PbZrF6 (Cmme), holes
functional: HSE06 + spin-orbit coupling
maximum power factor per unit relaxation time (PF/τ) for Seebeck magnitudes ≥ 100 μV/K at 300 K: 14 ×10¹⁰ W/(m K² s)

orthorhombic Ca₂Sc₂O₅ (Cmcm), interstitial H atom
functional: the study of a defect in HSE06 (with r²SCAN's lattice and size correction)
HSE06 donor ionization energy: 0.64 eV
acceptor transition level of the defect above the valence band maximum (HSE06): 4.28 eV
HSE06 depth of the defect's deepest level from the nearer band edge: 0.64 eV
formation energy of interstitial H⁺ at the valence band maximum (HSE06, relative to H₂ gas): -2.36 eV

tetragonal Y₂NiPt₄Ga₃ (P4̄m2)
functional: r²SCAN
CIE L*: 80
a* value: -1
yellowness (b*): 8
CIELAB chroma C*: 8

monoclinic Ca₃Co₂Si₄O₁₄ (C2/c)
functional: r²SCAN+U
saturation magnetic polarisation Js: 0.26 T

trigonal RbIrSe₂ (P3̄m1)
functional: PBEsol
bulk modulus B: 63 GPa

C14H30Cl2N4O8 (P1)
functional: rVV10
maximum distance from Cl to its first-shell neighbors: 1.496 angstrom

RbReH2Cl8 (P-1)
functional: r²SCAN+rVV10
hole effective mass at 13° from the b axis: 1.8 mₑ
hole effective mass at 19° from the a* axis: 4.2 mₑ
hole mass 4° off the ab-plane normal: 12 mₑ

Na2CoSe2 (Ibam)
functional: r²SCAN
stiffness coefficient c44: 11.9 GPa
stiffness coefficient c55: 19.4 GPa
stiffness coefficient c66: 13.1 GPa

orthorhombic NbRh (Pmma), Pt on the Rh site (site 2 of 2), 1 in 12
functional: PET-OMat-S (machine-learned potential)
ΔE_sub: -0.6 eV

tetragonal Ag₂ZnF₈ (P4/mcc)
functional: r²SCAN
magnetization M: 0.0 μB/atom

film of YCuO₂(101̄0) on InN(101̄0)
functional: r²SCAN+rVV10
work of separation: 1.33 J/m^2
shortest film–substrate distance: 2.40 angstrom
interface dipole potential: 0.131 eV

triclinic Cs₂PbO₂ (P1̄), Ag on the Pb site
functional: r²SCAN+rVV10, against HSE06's band edges
acceptor energy level EA measured from the top of the valence band: 0.98 eV
energy separation between the deepest defect level and the nearest band edge: 0.98 eV

orthorhombic NiGaSn (Pnma), double counting: fixed, bands: pbesol, kelvin: 600
functional: PBEsol+DMFT at 600 K with a fixed double counting, paramagnetic
DMFT spectral gap in the paramagnetic state: 0.0 eV
ratio of the DMFT effective mass to the band mass: 1.13
DMFT electronic specific heat coefficient per formula unit: 2.2 mJ/(mol K²)
largest long-lived local moment along one axis in paramagnetic DMFT: 0.04 Bohr magnetons
largest DMFT instantaneous on-site magnetic moment (z component): 0.96 Bohr magnetons

Zr5Al3N (P63/mcm), neutral N vacancy, N-rich
functional: r²SCAN
E_f: 3.6 eV

La2Co14B (P42/mnm)
functional: r²SCAN
saturation magnetic polarisation Js: 1.17 T
spin polarization of the density of states at the Fermi level: -56 %
experimental value: saturation magnetisation 1 T (298 K)

rhombohedral Al₂S₃ (R3̄c)
functional: strained cells' levels (r²SCAN, without spin-orbit coupling)
deformation potential constant for holes: 1.8 eV

Rh2Pt (Pnma)
functional: r²SCAN
CIE L*: 92
a* value: 0.00
yellowness (b*): 3
CIELAB chroma C*: 3

monoclinic TiWO₅ (Cm)
functional: HSE06
computed minimum vertical gap between the valence and conduction bands: 3.27 eV

Rh2PtIn (I4/mmm)
functional: PET-MAD-S 1.6 (machine-learned potential)
remark: without LO-TO splitting
highest Γ-point phonon frequency: 220 1/cm

rhombohedral Zn₃TeO₆ (R3̄)
functional: r²SCAN
ratio of bulk to shear moduli (K/G): 3.52
longitudinal sound velocity: 5.53 km s⁻¹
shear-wave speed cs: 2.51 km s⁻¹
average elastic wave velocity vm: 2.83 km s⁻¹
Debye temperature θD: 376 K
lower limit of lattice thermal conductivity: 1.2 W/m·K

tetragonal ordered InP₀.₈Sb₀.₂ (I4̄m2)
functional: PET-OMat-S (machine-learned potential)
lowest ω_opt(Γ) (< 0 if imaginary): 37.43 1/cm
direction-averaged lattice contribution to the thermal conductivity at 300 K: 11.96 W/m·K
300 K lattice thermal conductivity (LTC) transverse to the c axis: 14.23 W/m·K
lattice thermal conductivity (κxx + κyy + κzz)/3 at 300 K with one isotope per element: 12.00 W/m·K

tetragonal Nb₃Au₂ (I4/mmm), -1.2% biaxial strain in the (001) plane
functional: r²SCAN
cell parameter a: 3.361 angstrom
lattice constant c: 15.47 angstrom
calculated density: 12.78 g/cc
mean nearest-neighbour distance: 2.831 angstrom
shortest Nb–neighbor distance in the first coordination shell: 2.830 angstrom
maximum distance from Nb to its first-shell neighbors: 3.361 angstrom
experimental value: unstrained Nb3Au2 (I4/mmm): a = 3.38, c = 15.18 Å (diffraction)

hexagonal HfPdP (P6̄2m)
functional: r²SCAN
closest Pd–P contact distance: 2.41 angstrom
closest Hf–P contact distance: 2.60 angstrom

monoclinic La₂AuGa₂ (C2/m)
functional: r²SCAN
shortest Ga–Ga distance: 2.52 angstrom
closest Au–Ga contact distance: 2.66 angstrom
closest La–Ga contact distance: 3.21 angstrom